First-principles data

[r2SCAN] Zn2Ag4MgLa (R-3m, rhombohedral): modulus of rigidity = 20.0 GPa, E = 54.9 GPa, lateral contraction ratio ν = 0.37, ρ = 7.59 g/cm3, modulus of hydrostatic compression = 70.5 GPa, elastic anisotropy index Aᵁ = 3.1
[r2SCAN] ZnSiPAs (Cc, monoclinic): transverse wave speed cT in a polycrystalline solid = 3.642 km/s, elastic-constant Debye temperature TD = 442.0 K
[r²SCAN+U] K4Na2FeH3F12 (P2, monoclinic): effective density of states at the valence band edge at 300 K = 4.2e+20 cm^-3, VB1–VB2 splitting in the spin channel of the VBM = 0.00 eV, energy separation between the spin-up and spin-down valence-band maxima = 0.90 eV
[r2SCAN] monoclinic ScKRb2F6: electron DOS effective mass = 0.54 mₑ, conduction band effective density of states Nc at 300 K = 9.9e+18 cm^-3, energy separation to the next conduction band = 0.25 eV, hole density-of-states effective mass = 43 mₑ, effective density of states at the valence band edge at 300 K = 7.1e+21 cm^-3, E(VB) − E(VB−1) = 0.00 eV
[r2SCAN] Y4AsPSe2 (P2/m): ρ(300 K) = 20 μΩ-cm
[r²SCAN+rVV10] MoV2Te5Se (Cm, monoclinic): net magnetic moment μ = 0.0 μB per atom
[HSE06] (31-42) Sc7NiCl12 surface (R-3, rhombohedral), terminated by Sc over NiSc5Cl12, from the bulk band edges: VBM depth below vacuum = 3.8 eV
[r2SCAN] Nb6Sr7O21 (R-3, rhombohedral): elastic constant C15 = -3.0 GPa
[r2SCAN] ZnInON (Pca21): compression modulus = 137 GPa
[r2SCAN] AlB2 (P6/mmm, hexagonal), -1.2% uniaxial strain along [11-20]: density of states within about 0.2 eV of the Fermi energy = 0.116 states/eV per atom, total energy per atom referenced to zero strain = 2.431 meV/atom, applied uniaxial stress (σ > 0 for tension) = -7.590 GPa
[BEEF-vdW] Ni2TiIn (Fm-3m): unit-cell edge length a = 6.155 Å [lab value: a = 6.098 Å (X-ray diffraction)]
[r²SCAN+rVV10] ZrSi(010) deposited on SrTiO3(100) (remark: this method failed a lab check: work of separation): work of separation (WoS) = 1.95 J m-2
[HSE06] Al4Sb3As (P-43m, cubic), arsenic-site oxygen (O_As) (remark: further charges may be stable): transition level (+/-) above Ev = 0.89 eV, transition level (+/-) below Ec = 0.55 eV
[r²SCAN+U+rVV10] FeO3 (C2/m, monoclinic): distance to the convex hull = 288 meV/atom, ρ = 3.20 g/cm3
[r2SCAN] Sn5Y2 (Pmmn, orthorhombic): superconducting gap parameter Δ = 0.058 meV, London magnetic penetration depth = 52 nm, coherence length ξ = 1800 nm, phonon-enhanced Sommerfeld coefficient = 9.6 mJ/(K² mol of formula units), DOS at EF summed over both spin channels = 0.40 per eV per atom, intraband plasma frequency Ωp = 4.6 eV
[GAM] NiCN2 (R-3m, rhombohedral), -1.5% biaxial strain in the (0001) plane: volume per atom = 10 A^3/atom [lab value: unstrained NiCN2 (P63/mmc): volume 9.98 Å³/atom (293 K, diffraction)]
[HSE06+SOC] gamma-Si3N4 (Fd-3m), holes: thermopower at 600 K for a doping level of 1e+18 cm⁻³ = 794 uV/K, thermopower at 600 K for a doping level of 1e+19 cm⁻³ = 595 uV/K, thermopower at 600 K for a doping level of 1e+20 cm⁻³ = 397 uV/K, thermopower at 600 K for a doping level of 1e+21 cm⁻³ = 202 uV/K
[PET-OMAD-S (machine-learned potential)] IrCr3 (Pm-3n, cubic): volume per atom = 12 A^3/atom [lab value: volume 12.85 Å³/atom (diffraction)]
[r2SCAN] K3GaF6 (P21/c): electric field gradient Vzz at Ga = 0.44 ×10²¹ V/m², η of the EFG at Ga = 0.48, unsigned quadrupole coupling constant (QCC) of Ga = 1.81 MHz, highest-frequency Ga NQR line = 0.941 MHz
[HSEsol] W7Co6 (R-3m), -2.4% biaxial strain in the (10-10) plane: density of states within about 0.4 eV of the Fermi energy = 0.474 states/eV per atom
[PBEsol] Sc2SiBSe (R3m): net magnetic moment μ = 0.0 μB per atom
[r2SCAN] CuCa2P (P21/m, monoclinic): ⟨V_Bader⟩(Ca) = 14.8 Å^3, ⟨V_Bader⟩(Cu) = 26.8 Å^3, ⟨V_Bader⟩(P) = 32.5 Å^3
[HSE06+SOC] BaCaAg2P2 (P-3m1), holes: thermopower at 600 K for a doping level of 1e+18 cm⁻³ = 447 uV/K, thermopower at 600 K for a doping level of 1e+19 cm⁻³ = 276 uV/K, thermopower at 600 K for a doping level of 1e+20 cm⁻³ = 112 uV/K
[r2SCAN] Os7U4B6 (Im-3m, cubic): net magnetic moment μ = 0.2 μB per atom